Computed values

Q: What does r2SCAN meta-GGA give for Ag3IO6 [C2/m]?
A: The effective mass of electrons is 1.60 m₀.

Q: What does r2SCAN meta-GGA give for ScRhO₃ [#14]?
A: The bulk modulus is 215 GPa.

Task: estimate the HSE06 + SOC result for hole carriers in PbFCl-type CaHBr.
Answer: thermopower S with 1e+18 carriers/cm³ at 900 K 781 μV/K, thermopower S with 1e+19 carriers/cm³ at 900 K 583 μV/K, thermopower S with 1e+20 carriers/cm³ at 900 K 389 μV/K and thermopower S with 1e+21 carriers/cm³ at 900 K 216 μV/K

Task: estimate the RPBE result for Nb2AlC MAX phase [P63/mmc].
Answer: unit cell dimension a 3.133 Å and lattice parameter c 14.018 Å
In the lab, it shows a = 3.107, c = 13.888 Å (X-ray diffraction).

Q: What does optB86b-vdW give for rhombohedral LaFeO3 [R-3c] (-2% uniaxial strain along [0001])?
A: The net spin moment is 0.7 Bohr magnetons per atom.
When unstrained LaFeO3 (orthorhombic perovskite, Pnma) is measured, the saturation moment per atom is 0.0088 μB (single crystal, in a saturating field, weak ferromagnetic moment of canted antiferromagnet, bulk).

Q: What does r2SCAN meta-GGA give for Co₅NiAl₆ [#65]?
A: The Ni-site Vzz is -1.42 ×10²¹ V/m², the (Vxx − Vyy)/Vzz at the Ni site is 0.03, the Ni quadrupolar coupling magnitude is 5.54 MHz and the highest zero-field quadrupole resonance frequency of the Ni nuclei is 2.77 MHz.

Task: estimate the r2SCAN+rVV10 with HSE06 band edges result for gallium arsenide (110) covered by NaInSe₂(101̄4).
Answer: VBM of NaInSe₂ relative to GaAs -1.56 eV and CBM of NaInSe₂ relative to GaAs -1.09 eV

Task: estimate the r2SCAN+rVV10 result for lithium(110)/Ni₃Sn₄(100).
Answer: shortest interatomic distance across the interface 2.39 Å

Task: estimate the DFT (PBEsol) result for RbKLaYO4 [P2/m].
Answer: heat of formation -2.8 eV/atom

Q: What does r2SCAN meta-GGA give for Zr₂TiMoN₄ [#10] (-1.5% biaxial strain in the (100) plane)?
A: The longest Ti bond length in the first coordination shell is 2.151 Å and the out-of-plane strain normal to (100) is 1.415 %.

Q: What does r2SCAN+U give for Ba3CoNb2O9 [P-3m1] (at 600 K)?
A: The phonon frequency at 50% of cumulative κ_lat (grain size 100 nm) is 82 cm⁻¹ and the phonon frequency at 90% of cumulative κ_lat (grain size 100 nm) is 326 cm⁻¹.

Q: What does MN15 give for HFeO₂ [#1]?
A: The largest local spin magnetic moment μ_spin is 4.194 Bohr magnetons.
Experiment gives HFeO2 (goethite, Pnma) an ordered moment of 3.8 μB (for Fe).